Computed values

[r²SCAN] La2CoIr3Si4 (#115) (remark: metallic, and in good metals electrons carry most of the heat): bulk-to-shear modulus ratio = 1.55, vl = 5.18 km/s, speed of sound (transverse waves) = 3.05 km/s, Debye-averaged speed of sound = 3.38 km/s, Debye temperature θD = 389 K, glass limit of κ_lat = 0.94 W/(m K)
[r2SCAN+U+rVV10] TiSe2O5 (#15): bulk-to-shear modulus ratio = 1.55, vl = 4.44 km/s, speed of sound (transverse waves) = 2.61 km/s, Debye-averaged speed of sound = 2.89 km/s, Debye temperature θD = 359 K, glass limit of κ_lat = 0.93 W/(m K)
[r²SCAN] Mn2AlB2 (#127) (remark: metallic, and in good metals electrons carry most of the heat): bulk-to-shear modulus ratio = 1.24, vl = 9.15 km/s, speed of sound (transverse waves) = 5.70 km/s, Debye-averaged speed of sound = 6.28 km/s, Debye temperature θD = 907 K, glass limit of κ_lat = 2.7 W/(m K)
[r2SCAN+rVV10] Cs2SrThSe4 (#10): bulk-to-shear modulus ratio = 1.77, vl = 3.37 km/s, speed of sound (transverse waves) = 1.91 km/s, Debye-averaged speed of sound = 2.13 km/s, Debye temperature θD = 193 K, glass limit of κ_lat = 0.37 W/(m K)
[r²SCAN] Sc3AgAl2 (P4/mmm) (remark: metallic, and in good metals electrons carry most of the heat): bulk-to-shear modulus ratio = 2.22, vl = 5.61 km/s, speed of sound (transverse waves) = 2.98 km/s, Debye-averaged speed of sound = 3.33 km/s, Debye temperature θD = 367 K, glass limit of κ_lat = 0.89 W/(m K)
[r²SCAN] YRhAl11 (C2/m) (remark: metallic, and in good metals electrons carry most of the heat): bulk-to-shear modulus ratio = 2.32, vl = 6.47 km/s, speed of sound (transverse waves) = 3.38 km/s, Debye-averaged speed of sound = 3.79 km/s, Debye temperature θD = 441 K, glass limit of κ_lat = 1.1 W/(m K)
[r²SCAN] Sc6In2BO (#225) (remark: metallic, and in good metals electrons carry most of the heat): bulk-to-shear modulus ratio = 1.26, vl = 6.48 km/s, speed of sound (transverse waves) = 4.02 km/s, Debye-averaged speed of sound = 4.43 km/s, Debye temperature θD = 496 K, glass limit of κ_lat = 1.1 W/(m K)
[r²SCAN] Fe2NiGa inverse Heusler alloy (remark: metallic, and in good metals electrons carry most of the heat): bulk-to-shear modulus ratio = 2.13, vl = 5.83 km/s, speed of sound (transverse waves) = 3.13 km/s, Debye-averaged speed of sound = 3.50 km/s, Debye temperature θD = 458 K, glass limit of κ_lat = 1.3 W/(m K)
[r²SCAN] Ba2Rh5Ge4 (#69) (remark: metallic, and in good metals electrons carry most of the heat): bulk-to-shear modulus ratio = 2.21, vl = 4.56 km/s, speed of sound (transverse waves) = 2.42 km/s, Debye-averaged speed of sound = 2.71 km/s, Debye temperature θD = 297 K, glass limit of κ_lat = 0.71 W/(m K)
[r²SCAN] CuInS2 (#156): bulk-to-shear modulus ratio = 3.19, vl = 4.51 km/s, speed of sound (transverse waves) = 2.12 km/s, Debye-averaged speed of sound = 2.39 km/s, Debye temperature θD = 256 K, glass limit of κ_lat = 0.63 W/(m K) [measured: CuInS2 (I-42d): Debye temperature = 273 K (calorimetric, low-temperature heat capacity)]
[r²SCAN] Sc2Pd2Ga3Al (Cm) (remark: metallic, and in good metals electrons carry most of the heat): bulk-to-shear modulus ratio = 2.09, vl = 5.38 km/s, speed of sound (transverse waves) = 2.91 km/s, Debye-averaged speed of sound = 3.25 km/s, Debye temperature θD = 377 K, glass limit of κ_lat = 0.95 W/(m K)
[r2SCAN+U] Li2MnF6 (#164): bulk-to-shear modulus ratio = 1.58, vl = 5.48 km/s, speed of sound (transverse waves) = 3.21 km/s, Debye-averaged speed of sound = 3.56 km/s, Debye temperature θD = 491 K, glass limit of κ_lat = 1.4 W/(m K)